Within DFT (r2SCAN), MgZn₇Se₈ [F-43m] is found to have a calculated Eg of 1.95 eV.
calcite-type vanadium(III) borate was studied in HSE06+D3, where its calculated Eg equals 2.78 eV.
Within hybrid DFT (HSE06), Ir₈As₂₃N [Pm] is found to have a calculated Eg of 0.30 eV.
Within hybrid DFT (HSE06), Rb₂CoNp₃O₁₂ [R-3m] is found to have a calculated Eg of 2.74 eV.
Within DFT (r2SCAN), TiNb₃V [P2₁/m] is found to have a calculated Eg of 0.00 eV.
ZrRhSb [F-43m] was studied in hybrid DFT (HSE06), where its calculated Eg equals 1.60 eV.
Within hybrid DFT (HSE06), Na3LiF4 [Cmmm] is found to have a calculated Eg of 9.01 eV.
Hg2Be2SeTe3 [P3m1] (+1.6% biaxial strain in the (10-10) plane) was studied in HSEsol, where its calculated Eg equals 0.17 eV.
Within HSEsol, Cs₂KCrF₆ [Fm-3m] is found to have a calculated Eg of 5.86 eV.
Within r²SCAN0, KTaO3 [Pm-3m] is found to have a calculated Eg of 4.69 eV. In the lab, it shows a band gap of 3.5 eV (perovskite, approximate).
Within hybrid DFT (HSE06), WMoTeSeS₂ [P3m1] is found to have a calculated Eg of 0.00 eV.
SrO [P42/mnm] was studied in DD-RSH-CAM+SOC, where its calculated Eg equals 5.50 eV. In the lab, SrO (Fm-3m) shows a band gap of 5.7 eV.
C₁₆H₂₄F₄CuN₂ [C2] was studied in rVV10, where its calculated Eg equals 1.42 eV.
Within r²SCAN50, Rb2KAg3Bi2 [R-3m] is found to have a calculated Eg of 3.36 eV.
Within hybrid DFT (HSE06), AgC₅O₃NH₄S [C2] is found to have a calculated Eg of 3.73 eV.
Fe₂Pt₃ [Fdd2] was studied in DFT (r2SCAN), where its calculated Eg equals 0.00 eV.